Simulation summary

LaPdCuSn2 in #129 by r2SCAN => atomic volume 22.1 A^3/atom
GaAl2P2Sb in #44 by r2SCAN => atomic volume 23.1 A^3/atom
Ni2CuPb in #59 by MACE-MPA-0 (machine-learned potential) => atomic volume 14.2 A^3/atom
Li2MgHgF6 in #146, +1% uniaxial strain along [0001] by PBEsol => atomic volume 11.3 A^3/atom
V5NiRu6 in #71 by r2SCAN => atomic volume 13.2 A^3/atom
InAsO4 in #20 by r2SCAN+D3(BJ)-ATM => atomic volume 14.1 A^3/atom
LaVS4 in #88 by PET-OMAD-S (machine-learned potential) => atomic volume 22.9 A^3/atom
Zr4AuGe in #124 by r2SCAN => atomic volume 20.7 A^3/atom
HfNiSi3 in Cmmm by vdW-DF3-opt2 => atomic volume 14.8 A^3/atom
YNaSSe in Cmmm by r2SCAN => atomic volume 24.0 A^3/atom
Cd3HgS3Te in #8 by Stillinger-Weber (force field) => atomic volume 26.9 A^3/atom
Ga3Al3Sb2PAs3 in #8 by PET-MAD-S 1.6+D3(BJ) (machine-learned potential) => atomic volume 23.9 A^3/atom
Ta7Fe6 in R-3m by r2SCAN+rVV10 => atomic volume 14.7 A^3/atom
YPd in Cmcm, -2.4% uniaxial strain along [010] by HSE06 => atomic volume 22.3 A^3/atom
RbEr2Cu3S5 in #63 by r2SCAN => atomic volume 20.1 A^3/atom; vs lab value: volume = 20.28 Å³/atom (diffraction)
CaLa2Co2 in #10 by MACE-MPA-0 (machine-learned potential) (remark: doubtful: it relaxed to a cell whose proportions differ from the given one's by over 8%) => atomic volume 26.9 A^3/atom
Ti8Ni in #139, at 12 GPa by GFN1-xTB (tight binding) => atomic volume 15.8 A^3/atom
VMoB in Pnma by r2SCAN => atomic volume 11.2 A^3/atom
SrGe2O5 in P43 by r2SCAN+U => atomic volume 12.8 A^3/atom
SrScCuSeTe2 in #63 by r2SCAN+D3(BJ)-ATM+SOC => atomic volume 25.5 A^3/atom
ZnTa2O6 in #44 by MACE-MPA-0 (machine-learned potential) => atomic volume 12.5 A^3/atom; vs lab value: ZnTa2O6 (Pbcn): volume = 11.32 Å³/atom (diffraction)
BeS in #136, +1% uniaxial strain along [001] by SevenNet-l3i5 (machine-learned potential) => atomic volume 15.2 A^3/atom
lautarite (Ca(IO3)2) by r2SCAN => atomic volume 15.8 A^3/atom; vs lab value: volume = 15.66 Å³/atom (diffraction)
La2Pt4SnSi3 in #115 by r2SCAN => atomic volume 19.4 A^3/atom